{"compound": "Ba3Ti2S7", "space_group": "I4/mmm", "system": "under 1 GPa pressure", "method": "DFT-r2SCAN", "remark": "without LO-TO splitting", "top zone-centre optical mode [1/cm]": 335}
{"compound": "Ca2LaInS4", "space_group": "P2/m", "system": "+2.4% equibiaxial strain in (001), other strain components zero", "method": "DFT-PBEsol", "strain energy per atom [meV per atom]": 9.147, "mean in-plane stress (negative in compression) [GPa]": 2.533}
{"compound": "CaY3Pt2", "space_group": "Pmc21", "method": "DFT-r2SCAN", "reflectance at 450 nm [%]": 37, "reflectance at 550 nm [%]": 51, "reflectance at 633 nm [%]": 56, "reflectance at 650 nm [%]": 55}
{"compound": "Ag2CoV2Te6", "space_group": "C2/m", "method": "r²SCAN+rVV10", "magnetic moment [Bohr magnetons per atom]": 0.4}
{"compound": "pyrite-type PtSb2", "space_group": "Pa-3", "system": "biaxial ε_∥ = -2.25%, (001) plane", "method": "DFT-PBEsol", "calculated energy gap [eV]": 0.0, "expt.": "unstrained PtSb2 (Pa-3): band gap 0.1 eV"}
{"compound": "AlIn3S4Se2", "space_group": "Cm", "method": "DFT-PBEsol", "total (electronic + ionic) dielectric constant": 8}
{"compound": "PuTe3", "space_group": "Cmcm", "method": "r²SCAN+rVV10", "μ_0M [T]": 0.46, "spin polarization at the Fermi level [%]": 54}
{"compound": "TiV2Se4", "space_group": "Fdd2", "method": "r²SCAN + spin-orbit coupling", "local orbital moment on V for spin quantisation along the a axis [Bohr magnetons]": -0.018, "V orbital magnetic moment (spin quantization axis along c) [Bohr magnetons]": -0.014}
{"compound": "NiSbO(PO4)", "space_group": "C2/c", "method": "r²SCAN+U+rVV10", "maximum local magnetic moment [Bohr magnetons]": 1.71, "μ_0M [T]": 0.00, "energy of the lowest non-ferromagnetic order relative to the ferromagnetic state [meV per magnetic atom]": -4}
{"compound": "BaAs2O6", "space_group": "P63/mcm", "method": "r²SCAN shifted to the HSE06 gap", "refractive index at 589 nm (E ⊥ c)": 1.83, "refractive index along the c axis at 589 nm": 1.82}
{"compound": "BaTe3", "space_group": "P-421m", "system": "holes", "method": "r²SCAN + spin-orbit coupling", "remark": "The undoped crystal's own electrons and holes change the coefficient by 10 μV/K or more up to 10¹⁹ per cm³ at 900 K, and the second set's often at heavier doping and lower temperature too. Those values hang on the gap, and on giving electrons and holes the same relaxation time. r2SCAN usually makes a gap too narrow. HSE06 gives these bands a gap of 1.38 eV", "largest ratio of power factor to scattering time at 300 K [×10¹⁰ W/(m K² s)]": 22, "largest ratio of power factor to scattering time at 600 K [×10¹⁰ W/(m K² s)]": 42, "largest ratio of power factor to scattering time at 900 K [×10¹⁰ W/(m K² s)]": 53}
{"compound": "Hf4Ni15Sn", "space_group": "P4/mmm", "method": "DFT-r2SCAN", "plasma frequency [eV]": 2.15, "root mean square (RMS) electron velocity on the Fermi surface [×10⁵ m/s]": 5.04, "product of resistivity and mean free path [×10⁻¹⁶ Ω m²]": 58.9, "min. plasma freq. [eV]": 1.59, "highest plasma frequency ω_p in any direction [eV]": 2.39, "resistivity scaling figure of merit ρλ for the best axis [×10⁻¹⁶ Ω m²]": 45.9}
{"compound": "Li2Mg2TlGaO6", "space_group": "C2", "system": "+1.5% equibiaxial strain in (001), other strain components zero", "method": "MACE-MPA-0 (machine-learned potential)", "strain energy per atom [meV per atom]": 3.786, "mean in-plane stress (negative in compression) [GPa]": 3.776}
{"compound": "Ga2S3", "space_group": "R-3m", "method": "DFT-HSE06", "calculated energy gap [eV]": 0.9, "expt.": "Ga2S3 (monoclinic, Cc): band gap 3.05 eV (single crystal, 300 K, thermoreflectance)"}
{"compound": "Cs2Pt2In(110) slab", "space_group": "Ibam", "method": "r²SCAN+rVV10", "surface energy [J/m^2]": 0.3}
{"compound": "MgIn2Bi", "space_group": "P4/mmm", "system": "neutral Bi antisite on the In site, 32-atom supercell", "method": "DFT-r2SCAN", "average outward displacement of the defect's nearest neighbors [Å]": 0.076, "maximum host-atom displacement Δr_max [Å]": 0.176}
{"compound": "CoIr", "space_group": "Pmma", "method": "r²SCAN + spin-orbit coupling", "magnetocrystalline anisotropy constant [MJ/m³]": 6.34, "magnetocrystalline anisotropy energy [meV per magnetic atom]": 1.0}
{"compound": "CaUI6", "space_group": "C2/c", "method": "r²SCAN+rVV10", "calculated min. direct gap [eV]": 0.93, "calculated band gap with SOC [eV]": 0.75}
{"compound": "CsLaP4O12", "space_group": "P21", "method": "DFT-r2SCAN", "remark": "signs depend on the cell's orientation", "second-order nonlinear coefficient d22 [pm/V]": 0.38, "second-order nonlinear coefficient d23 [pm/V]": -0.16, "second-order nonlinear coefficient d16 [pm/V]": 0.09, "second-order nonlinear coefficient d14 [pm/V]": 0.03}
{"compound": "P21/c La2SiO5(100) with a R-3m Bi3Se4(0001) overlayer", "method": "r²SCAN+rVV10", "shortest interatomic distance across the interface [Å]": 3.00, "interface dipole [eV]": 0.43}
{"compound": "CuInSTe", "space_group": "Cc", "system": "Sb substitutional on Te, 1 out of 8", "method": "r²SCAN+SOC", "remark": "doubtful: it includes the strain energy of another functional's geometry", "energy of substitution [eV]": 1.0}
{"compound": "ScCuAuGa", "space_group": "F-43m", "method": "DFT-r2SCAN", "formation energy per atom [eV/atom]": -0.5}
{"compound": "Ti3Sn", "space_group": "Pm-3n", "method": "DFT-r2SCAN", "volume [Å3/atom]": 18}
{"compound": "La2Pt4AuP3", "space_group": "P-4m2", "method": "DFT-r2SCAN", "average partial charge on lanthanum by Bader partitioning [e]": 1.71, "average partial charge on platinum by Bader partitioning [e]": -0.62, "average partial charge on gold by Bader partitioning [e]": -0.35, "average partial charge on phosphorus by Bader partitioning [e]": -0.19}